LiF (Fm-3m); r²SCAN+rVV10; volume 7.8 Å³/atom [experimental value: volume 8.17 Å³/atom (diffraction)]